Simulation summary

crystal	symmetry	lab value	functional	lattice vibrational entropy at 50 K [J/(mol K)]	lattice vibrational entropy at 100 K [J/(mol K)]	lattice vibrational entropy at 200 K [J/(mol K)]	lattice vibrational entropy at 298 K [J/(mol K)]	lattice vibrational entropy at 600 K [J/(mol K)]	lattice vibrational entropy at 1000 K [J/(mol K)]
O7TeThW	No. 14	-	DFT (r2SCAN)	23	67	151	220	368	489
half-Heusler CuMgSn	-	-	DFT (r2SCAN)	9.9	34.5	75.6	103.2	153.9	191.7
O2ScSeY	No. 11	-	DFT (r2SCAN)	9.0	33.0	80.5	118.5	197.0	258.5
O6Pt2Sr3	No. 15	-	DFT (r2SCAN)	22	77	179	262	433	569
O6PtSbSr	No. 149	-	DFT (r2SCAN)	18.0	54.9	128.7	190.8	326.7	435.6
barium tetrafluoridobromate(III) (BaBr2F8)	No. 82	-	DFT (r2SCAN)	59	141	267	359	537	674
C5H12ClNO2	No. 4	-	r2SCAN+rVV10	29	78	158	225	393	569
F6LiMnV	No. 150	-	r2SCAN+U	9.9	45.9	129.6	198.9	341.1	451.8
ErNaO8S2	No. 11	-	DFT (r2SCAN)	20	68	157	228	388	527
Fe2O12S4Sr	No. 10	-	r2SCAN+U	27	97	241	361	629	855
CdGaAsS	R3m	-	DFT (r2SCAN)	19.2	50.0	101.2	136.8	203.6	254.0
hexagonal MnO3Sc	-	-	r2SCAN+U	2.5	14.0	49.0	82.0	156.5	217.0
AlAsSeZn	No. 160	-	DFT (r2SCAN)	13.6	42.0	90.8	125.6	192.0	242.0
monoclinic libethenite (dicopper hydroxide phosphate) (Cu2(PO4)(OH))	-	Cu2(PO4)(OH) (Pnnm): standard entropy 167.6 J/(mol K) (powder, 298.15 K, relaxation calorimetry 2-300 K)	DFT (r2SCAN)	12.6	42.3	101.7	153.0	271.8	373.5
CsCuO2	No. 63	-	DFT (r2SCAN)	22.0	49.2	88.8	118.8	180.0	229.2
NaSr3RuO6	R-3c	-	DFT (r2SCAN)	14	62	164	248	420	556
CrCsP2S7	No. 5	-	DFT (r2SCAN)	52	120	236	324	499	636
L21 Co2GaNb	-	-	DFT (r2SCAN)	5.2	28.8	78.4	114.0	181.2	231.2
FO4PZr	No. 15	-	DFT (r2SCAN)	9.8	33.6	83.3	126.0	222.6	304.5
ZnInAlSe4	I-4	-	r2SCAN+rVV10	35.7	94.5	186.2	249.2	366.8	455.0
SrTi2O5	Cmcm	-	DFT (r2SCAN)	12.0	39.2	102.4	157.6	277.6	375.2
ScSnF7	P21/c	-	DFT (r2SCAN)	13.5	53.1	136.8	205.2	345.6	456.3
Al7GaO12	No. 148	-	DFT (r2SCAN)	2	22	112	218	492	728
RbBiS2	R-3m	-	r2SCAN+rVV10	28.0	68.4	126.0	163.2	231.6	282.0